Calculated properties

Compound & Space group & Case & measured & Method & Volume [Å³/atom] \\
\hline
La3Ni4Zn7 & C2/m & - & - & r²SCAN & 18 \\
Ti2RuAl & P4/mmm & - & - & r²SCAN & 15 \\
cubic AuIn$_2$ & Fm$\bar{3}$m & ε_[110] = +1.5%, uniaxial & unstrained AuIn2 (Fm-3m): volume = 22.91 Å³/atom (diffraction) & SOGGA11 & 24 \\
monoclinic Ag$_2$CdSiSeTe$_3$ & Cm & ε$_{biax}$ = -2.4% in the (100) plane & - & HSE06 & 29 \\
trigonal ZrTaC$_2$ & P$\bar{3}$m1 & 3:3 superlattice & - & r²SCAN & 12 \\
WTe2 & Pmn21 & - & - & optB86b-vdW & 26 \\
Nb4WSi3 & I4/mcm & - & - & r²SCAN & 16 \\
Zn2CdO3 & Immm & - & - & SCAN+rVV10 & 11 \\
monoclinic AcNp$_2$O$_8$ & C2/m & - & - & r²SCAN & 16 \\
rhombohedral CsTaO$_3$ (caesium tantalate) & R$\bar{3}$ & - & - & PBEsol & 18 \\
tetragonal AgCu$_5$ & P4/mmm & 5 GPa & - & BEEF-vdW & 13 \\
rhombohedral Y$_2$IrPd$_3$ & R$\bar{3}$m & 4 GPa & - & HSE06 & 18 \\
monoclinic Na$_3$ZnF$_6$ & C2/m & - & - & PET-MAD-S 1.6 (machine-learned potential) & 12 \\
LiBaF3 & Pm-3m & - & - & PBEsol & 12 \\
tetragonal SrCaRuO$_4$ & I4mm & - & - & r²SCAN & 13 \\
orthorhombic ZrPdGe & Pnma & - & - & PBEsol & 17 \\
orthorhombic Sr$_3$Au$_2$Ga$_3$ & Cmcm & - & - & r²SCAN & 27 \\
CuFe2(AsO4)2(OH)2 & P-1 & - & - & r²SCAN+U & 11 \\
Ce2NBr3 & I41/a & - & volume = 26.93 Å³/atom (diffraction) & r²SCAN+U & 27 \\
Nb4Ag3 & P6/mmm & - & - & r²SCAN+rVV10 & 18 \\
hexagonal Y$_4$SnC$_2$Bi & P$\bar{6}$m2 & - & - & r²SCAN & 23 \\
tetragonal YFeIrSi$_2$ & I$\bar{4}$m2 & ε$_{biax}$ = +2% in the (001) plane & - & PBEsol & 16 \\
orthorhombic MnPt$_5$Zn$_6$ & Cmmm & - & - & r²SCAN & 14 \\
Tl3BiSb2Te6 & C2/m & - & - & r²SCAN+rVV10 & 34 \\
hexagonal BaZnGa & P$\bar{6}$m2 & - & - & r²SCAN & 29 \\
tetragonal Ag$_2$ZnSnS$_4$ (silver zinc tin sulfide) & I$\bar{4}$2m & - & - & PBEsol & 22 \\
orthorhombic Li$_2$Pd$_2$Si & Fddd & - & - & r²SCAN+rVV10 & 13 \\
cubic SrRhAs & P2$_1$3 & - & - & r²SCAN & 23 \\
orthorhombic Nb$_3$V$_3$Ir$_2$ & Pmm2 & - & - & r²SCAN & 15 \\
monoclinic Bi$_3$SbSeTe$_5$ & Pm & - & - & GFN1-xTB (tight binding) & 29 \\
cubic NpIn$_3$ & Pm$\bar{3}$m & - & - & PBEsol & 24 \\
triclinic C$_{18}$H$_{10}$F$_2$N$_2$O$_4$ & P$\bar{1}$ & 3 GPa & C18H10F2N2O4 (P-1) at ambient pressure: volume = 10.92 Å³/atom (293 K, diffraction) & vdW-DF3-opt1 & 9 \\